sodium copper selenide (NaCuSe) (space group P$\bar{6}$m2) by DFT (PBEsol) -> V/N 20.1 A^3/atom; vs experiment: NaCuSe (P4/nmm): volume = 19.11 Å³/atom (diffraction)
Li2Ca3NpO6 (space group C2/m) by r2SCAN meta-GGA -> V/N 12.9 A^3/atom
lutetium sesquiselenide (space group R$\bar{3}$c) by AM05 -> V/N 26.6 A^3/atom
ordered HfSSe$_{0.5}$Te$_{0.5}$ (space group Pm), Pm atomic arrangement with 40% mixed pairs by r2SCAN+rVV10 -> V/N 25.3 A^3/atom
TiSe2 (space group P63mc) by rVV10 -> V/N 22.8 A^3/atom; vs experiment: TiSe2 (P-3m1): volume = 21.60 Å³/atom (diffraction)
CsVSe2 (space group C2/c), no spin by DFT (PBEsol) -> V/N 31.8 A^3/atom
Tl2YInCl6 (space group R3) by r2SCAN+rVV10 -> V/N 30.4 A^3/atom
cesium beryllium arsenide (CsBe$_{4}$As$_{3}$) (space group P4/mmm) by DFT (PBEsol) -> V/N 18.4 A^3/atom
MgNa$_{3}$HP$_{2}$O$_{8}$ (space group P$\bar{1}$) by r2SCAN meta-GGA -> V/N 10.8 A^3/atom; vs experiment: volume = 10.91 Å³/atom (293 K, diffraction)
ordered HfTe$_{1.5}$S$_{0.5}$ (space group C2/m) by r2SCAN+rVV10 -> V/N 30.4 A^3/atom
V$_{2}$MgCuBa$_{2}$F$_{14}$ (space group C2/c) by r2SCAN+U -> V/N 13.2 A^3/atom
La-Ag-Au-Al compound La$_{2}$AgAu$_{3}$Al$_{4}$ (space group P$\bar{4}$m2) by r2SCAN meta-GGA -> V/N 20.9 A^3/atom
cesium yttrium indium iodide (CsYIn$_{2}$I$_{6}$) (space group R3) by r2SCAN+rVV10 -> V/N 47.4 A^3/atom
cinnabar-type mercury(II) selenide by HSE06 hybrid DFT -> V/N 29.5 A^3/atom; vs experiment: HgSe (F-43m): volume = 28.15 Å³/atom (diffraction)
CaHgI2 (space group No. 166), (11-20)-plane biaxial strain: +1.5% by r2SCAN meta-GGA -> V/N 44.5 A^3/atom
Ta-Mn-Ni compound Ta$_{2}$Mn$_{3}$Ni (space group P6$_{3}$/mmc) by HSEsol -> V/N 12.4 A^3/atom